DFT results

Task: estimate the MN15 result for Ag2GeS3 [Cc, No. 9] (ε_biax = -1.5% in the (001) plane).
Answer: calculated E_g 3.08 eV
Experimentally, unstrained Ag2GeS3 (Cmc21) has a band gap of 1.98 eV (optical absorption edge).

Q: What does HSE06 give for PbVOF5 [Pbcm, No. 57]?
A: The calculated E_g is 3.65 eV.

Q: What does rSCAN give for NaYS2 (sodium yttrium sulfide) [R3m, No. 160]?
A: The calculated E_g is 2.74 eV.
In experiments on NaYS2 (R-3m), the band gap is 4.01 eV (doped, band edge in photoluminescence excitation).

Q: What does HSE06 give for Ca2BrCl3 [C2/m, No. 12]?
A: The calculated E_g is 6.34 eV.

Q: What does HSE06 give for Li4AgCrCl8 [Cmmm, No. 65]?
A: The calculated E_g is 2.95 eV.

Q: What does r2SCAN0 give for Ba2ZnO3 [C2/c, No. 15]?
A: The calculated E_g is 5.58 eV.

Q: What does HSE03 give for HgSnSTe [P2/m, No. 10]?
A: The calculated E_g is 0.00 eV.

Q: What does rev-vdW-DF2 give for Ga5B3N7Sb [P3m1]?
A: The calculated E_g is 0.00 eV.

Q: What does HSE12s give for the (11-20) surface of Fe2PtNi [R-3m, No. 166] (film 5.2 angstroms in thickness)?
A: The calculated E_g is 0.00 eV.

Q: What does DD-r2SCANH with spin-orbit coupling give for SrCa4O5 [C2/m, No. 12]?
A: The calculated E_g is 6.54 eV.

Task: estimate the r2SCAN result for Y2PdPt3Al2 [P3m1].
Answer: calculated E_g 0.00 eV

Q: What does HSE06 give for CuAmOS [P4/nmm]?
A: The calculated E_g is 1.30 eV.